We ran DFT (r2SCAN) on LaIr2P in P4/nmm, No. 129 and found that its formation energy is -0.8 eV per atom. We ran r2SCAN+rVV10 on KAg2SbS4 in I-42m, No. 121 and found that its density is 4.26 g/cm³ and its cohesive energy is 3.27 eV/atom. We ran r2SCAN+rVV10 on vacancy-ordered double perovskite Rb2HfI6 and found that its density is 4.89 g/cm³, its energy above competing phases is 8 meV/atom and its cohesive energy is 3.28 eV/atom. We ran GLLB-SC on ScAl2N3 in P3m1 (+3% uniaxial strain along [0001], other dimensions held) and found that its electron effective mass is 1.31 electron masses. When monoclinic Zn3(BO3)2 is calculated with DFT (r2SCAN), the formation energy is -2.0 eV per atom. When La3Ge2Br3 in P21/m (no spin) is calculated with r2SCAN+rVV10, the density is 5.49 g/cm³, the cohesive energy is 4.76 eV/atom and the states at Fermi level is 0.317 per eV per atom. When Rb2UO4 in I4/mmm, No. 139 is calculated with r2SCAN+U, the volume is 19 Å³ per atom. We ran hybrid DFT (HSE06) on orthorhombic LiMnO2 and found that its largest atomic moment is 3.25 μB, its magnetisation is 0.00 T and its lead of parallel spins over the best other order is -94 meV per magnetic atom. In experiments on it, the ordered moment is 3.69 μB (for Mn, at 11 K, by neutron diffraction, on a powder). When marcasite-type FeSe2 in Pnnm, No. 58 (-2.4% biaxial strain in the (100) plane) is calculated with PET-MAD-S 1.6 (machine-learned potential), the mean lattice thermal conductivity at 300 K is 31.07 W/(m K) and the mean lattice thermal conductivity at 300 K with a single isotope of each element is 36.84 W/(m K). As measured, unstrained FeSe2 (Pnnm) has a thermal conductivity of 7.96 W/(m K) (polycrystal, 99.7% dense, 300 K, less the electrons' part, laser flash). When CuTeSeCl in P21/c, No. 14 is calculated with r2SCAN+rVV10, the hole mass in the heaviest direction is 5.63 mₑ, the holes' distance to the next band at their edge is 0.10 eV, the electrons' least distance to the next band, among the states near their edge is 0.00 eV, the holes' least distance to the next band, among the states near their edge is 0.00 eV and the mean electron mass within the layers is 1.23 mₑ. We ran DFT (r2SCAN) on NiAl in P-6m2, No. 187 and found that its density of states within about 0.2 eV of the Fermi level is 0.359 states/eV per atom, its mean Fermi velocity is 6.477 10⁵ m/s, its Drude plasma energy (mean over directions) is 6.263 eV, its Drude plasma energy (in the basal plane) is 4.889 eV, its Drude plasma energy (along c) is 8.358 eV and its resistivity times mean free path, ρλ (mean over directions) is 10.16 10⁻¹⁶ Ω m². We ran DFT (r2SCAN) on CuSnTaS5 in P21/m and found that its magnetic moment is 0.0 μB per atom. We ran r2SCAN+rVV10 on Ge2TeI2 in R-3m, No. 166 and found that its energy above competing phases is 34 meV/atom. When TaW2 in P-3m1 is calculated with DFT (r2SCAN), the formation energy is -0.1 eV per atom. When BNO4 in I-4, No. 82 is calculated with PBE0@PBE, the theoretical smallest direct gap is 9.935 eV. We ran r2SCAN+rVV10 on NaGeI3 in R3c, No. 161 and found that its volume is 37 Å³ per atom. When Sr4Se3O in Pm-3m, No. 221 is calculated with PET-OMAD-S (machine-learned potential), the volume is 27 Å³ per atom. When KLaSe3 in Pmmn is calculated with r2SCAN+rVV10, the magnetic moment is 0.0 μB per atom. We ran DFT-PBE on a substitutional N impurity at the O site (N_O) (next to 2 Hf and 1 Ti) in ordered Hf0.5Ti0.5O2 in I-4m2, No. 119 (1 in 20) (remark: doubtful) and found that its largest spin moment on one atom is 0.543 μB. We ran r2SCAN+rVV10 on MnTiSe4 in P2/m, No. 10 and found that its volume is 22 Å³ per atom. We ran DFT (r2SCAN) on NaUN2 in R-3m, No. 166 and found that its volume is 15 Å³ per atom. When YGaN2 in P-4m2, No. 115 (at 2.5 GPa) is calculated with DFT (r2SCAN), the lattice constant a is 3.454 Å, the lattice constant c is 4.827 Å, the density is 5.381 g/cm³, the mean distance to the nearest neighbour is 2.061 Å, the shortest distance from Ga to its first shell of neighbours is 2.009 Å and the longest distance from Ga to its first shell of neighbours is 2.009 Å. When ordered Sc0.5In0.5N in R-3m, No. 166 is calculated with revPBE (remark: doubtful), the electron effective mass is 0.22 electron masses. When MgMoF6 in R-3 is calculated with r2SCAN+U, the theoretical least direct gap is 2.04 eV. We ran PBE+D3(BJ) on As2Te2O in R3m, No. 160 and found that its lowest optical phonon at the zone centre (negative if imaginary) is -129.2 cm⁻¹. When ZnSe is calculated with DFT (LDA), the bulk modulus is 72 GPa. As measured, it has a bulk modulus of 62.4 GPa. When KHPOF5 in P21, No. 4 is calculated with r2SCAN+rVV10, the formation energy is -2.6 eV per atom. We ran DFT (r2SCAN) on LaPtCd2 in Cmcm and found that its density is 9.94 g/cm³, its energy above competing phases is -27 meV/atom, its cohesive energy is 3.70 eV/atom and its states at Fermi level is 0.38 per eV per atom. When 1T-SnSe2 is calculated with PBE+D3(BJ), the density is 6.003 g/cm³, the mean distance to the nearest neighbour is 2.733 Å, the lattice constant a is 3.846 Å, the lattice constant c is 5.974 Å and the mean distance from the Se site to its 3 nearest neighbours is 2.733 Å. When it is measured, the density is 6.01 g/cm³ (trigonal) and a = 3.811, c = 6.137 Å (powder X-ray diffraction). We ran DFT-PBE on PtCuAl2 in P4/mmm and found that its lowest optical phonon at the zone centre (negative if imaginary) is 85.47 cm⁻¹. When CsZn2AlTe4 in Cmc21, No. 36 is calculated with DFT (r2SCAN), the density is 4.89 g/cm³, the energy above competing phases is 92 meV/atom and the cohesive energy is 2.74 eV/atom. We ran DFT-PBEsol on TiNb2Ru3 in P4/mmm, No. 123 and found that its formation energy is -0.4 eV per atom.